Calculated properties

InF3 [R-3c], interstitial F; r2SCAN with HSE06 band edges; E(+1/0) - E_VBM 1.41 eV; E_CBM - E(+1/0) 5.05 eV; E(0/-1) - E_VBM 2.65 eV; E_CBM - E(0/-1) 3.80 eV
higher manganese silicide Mn4Si7, neutral missing Mn atom (VMn), site 4i at 0 0.5 0.31, Mn-rich; r2SCAN; defect formation energy 2.47 eV
Ag8Zn3Sc4VF28 [P-1]; r2SCAN; cell volume per atom 13.9 Å³/atom
Sb2Se2Te [R-3m]; sX-LDA; theoretical minimum direct band gap 0.540 eV
C14H13BrN2OS [P-1]; r2SCAN+rVV10; nearest-neighbour bond length d(C–Br) 1.90 Å
NbIrSi [F-43m], on the lattice of NbIrGe; r2SCAN; shear modulus (VRH average) 87.19 GPa; E_Hill 226.4 GPa; elastic stiffness coefficient c11 276.1 GPa; elastic stiffness coefficient c12 142.2 GPa; elastic stiffness coefficient c44 104.0 GPa
Y5CuAl4 [P4/mmm]; r2SCAN; reflectivity (450 nm) 56 %; reflectivity (550 nm) 58 %; reflectivity (633 nm) 59 %; reflectivity (650 nm) 58 %
Sr6CaHf(BO3)6 [R-3], Li on Ca's site; r2SCAN with HSE06 band edges (remark: further charges may be stable); E(+1/-1) - E_VBM 0.89 eV; E_CBM - E(+1/-1) 5.58 eV
MgHCl [P6_3/mmc], +0.75% biaxial strain in the (11-20) plane; LDA; theoretical VBM–CBM gap 2.60 eV
TlAlF4 [C2/c], free holes; HSE06+SOC (remark: The holes are so heavy that they may hop rather than move in bands, which the calculation assumes); thermoelectric power at 900 K and a carrier density of 1e+18 cm⁻³ 856 μV/K; thermoelectric power at 900 K and a carrier density of 1e+19 cm⁻³ 658 μV/K; thermoelectric power at 900 K and a carrier density of 1e+20 cm⁻³ 459 μV/K; thermoelectric power at 900 K and a carrier density of 1e+21 cm⁻³ 258 μV/K
K3Ag3ZnF8 [R-3m]; HSE06; theoretical VBM–CBM gap 3.93 eV
Ni2IrCu [Pmm2]; r2SCAN; formation energy per atom 0.06 eV atom⁻¹
C15 HfCo2 [Fd-3m]; BEEF-vdW; formation energy per atom -0.33 eV atom⁻¹; vs experiment: formation enthalpy = -118 kJ/mol, or -0.408 eV per atom (by direct synthesis calorimetry)
LiBa2CuH6 [Fm-3m]; r2SCAN; zz component of the Li electric-field-gradient tensor in its principal axis system 0.00 ×10²¹ V/m²; zz component of the Ba electric-field-gradient tensor in its principal axis system 0.00 ×10²¹ V/m²; zz component of the Cu electric-field-gradient tensor in its principal axis system 0.00 ×10²¹ V/m²; zz component of the H electric-field-gradient tensor in its principal axis system 0.137 ×10²¹ V/m²; H quadrupolar asymmetry parameter η_Q 0.00; magnitude of e²qQ/h at the H site 0.0094 MHz
C20H14F4O4 [P-1]; HSE06; theoretical direct gap E_g^dir 3.42 eV; theoretical band gap in the presence of spin-orbit coupling 3.42 eV
W3Cu [Immm]; LDA (remark: doubtful: it includes the strain energy of another functional's geometry); formation energy per atom 0.35 eV atom⁻¹
Nb3SBr3Cl4 [P3m1]; r2SCAN+rVV10; average partial charge on niobium by Bader partitioning 1.61 e; average partial charge on sulfur by Bader partitioning -0.86 e; average partial charge on bromine by Bader partitioning -0.47 e; average partial charge on chlorine by Bader partitioning -0.64 e
B1 CsF, (2 1 0) face, a half-occupied layer of CsF termination above CsF, from the bulk band edges; HSE06; E_vac − E_VBM 6.72 eV
Pt3O8 [R-3]; HSE06; cell volume per atom 10.4 Å³/atom
Hf2ZrAl2 [P4/mbm]; r2SCAN; magnitude of e²qQ/h at the Zr site 13.0 MHz; frequency of the uppermost Zr NQR line 3.89 MHz; zz component of the Al electric-field-gradient tensor in its principal axis system 2.15 ×10²¹ V/m²; Al quadrupolar asymmetry parameter η_Q 0.10; magnitude of e²qQ/h at the Al site 7.62 MHz; frequency of the uppermost Al NQR line 2.28 MHz
SeO3 [P-421c]; r2SCAN+D3(BJ); strong-absorption onset (α = 10 μm⁻¹) 3.912 eV; 589 nm reflectivity 11.19 %; 589 nm refractive index 2.005; extinction coefficient k at 589 nm 0.000; 193 nm refractive index 1.973; extinction coefficient k at 193 nm 0.366
K2Li4UO6 [P-3m1]; r2SCAN; avg. Bader vol. (K) 19.8 Å^3; avg. Bader vol. (Li) 3.6 Å^3; avg. Bader vol. (U) 13.8 Å^3; avg. Bader vol. (O) 18.1 Å^3
MgRhSi3 [Imm2]; r2SCAN; formation energy per atom -0.33 eV atom⁻¹
AlGa2N3 [Imm2]; GW (G₀W₀@r2SCAN); theoretical VBM–CBM gap 4.05 eV; vs experiment: AlGa2N3 (alloy, P63mc): band gap = 4.09 eV (film, photoluminescence peak)
Ag3Sn2Si3P6 [I-43m], free holes; HSE06+SOC; thermoelectric power at 900 K and a carrier density of 1e+18 cm⁻³ 4 μV/K; thermoelectric power at 900 K and a carrier density of 1e+19 cm⁻³ 100 μV/K; thermoelectric power at 900 K and a carrier density of 1e+20 cm⁻³ 276 μV/K; thermoelectric power at 900 K and a carrier density of 1e+21 cm⁻³ 85 μV/K
I-42d ZnSnSb2(110) on F-43m InAs(110); r2SCAN+rVV10 with HSE06 band edges (remark: not checked against measurements); valence band discontinuity ΔE_v (positive if higher in ZnSnSb2) 0.59 eV; conduction band discontinuity ΔE_c (positive if higher in ZnSnSb2) 0.66 eV
Mg3ZnO4 [Cm], O self-interstitial (O_i); r2SCAN with HSE06 band edges; zero-phonon line energy E_ZPL for capture of a hole by the defect with charge -1 2.94 eV; relaxation energy for hole capture in charge state -1 1.94 eV; PL peak position for radiative hole capture by the -1 charge state 1.00 eV; 300 K emission peak width (FWHM) for capture of a VBM hole by the -1 charge state 0.77 eV
Pd(NO3)2 [P2_1/c]; r2SCAN+rVV10; constant-volume specific heat capacity at 298 K 0.587 J g⁻¹ K⁻¹
Ti3VC2Sb2 [P3m1]; HSE06 (remark: doubtful: it includes the strain energy of another functional's geometry); formation energy per atom -0.71 eV atom⁻¹
Ba3P2Se8 [P-3m1]; r2SCAN+rVV10; electron effective mass 0.36 m_e
C4H8N3O4As [P1], at 2 GPa; DSH; theoretical VBM–CBM gap 6.23 eV
LiBaAs [P-6m2], Ge dopant on an As site (GeAs); r2SCAN+rVV10 with HSE06 band edges; zero-phonon line energy E_ZPL for capture of a hole by the defect with charge -1 0.65 eV; relaxation energy for hole capture in charge state -1 0.21 eV; avg. phonon energy (h⁺ capture at q = -1) 23 meV; lower bound to the Huang-Rhys S factor for hole capture at a centre in charge state -1 9.1; ΔE_b (classical, nonradiative hole capture, q = -1) 0.22 eV; PL peak position for radiative hole capture by the -1 charge state 0.43 eV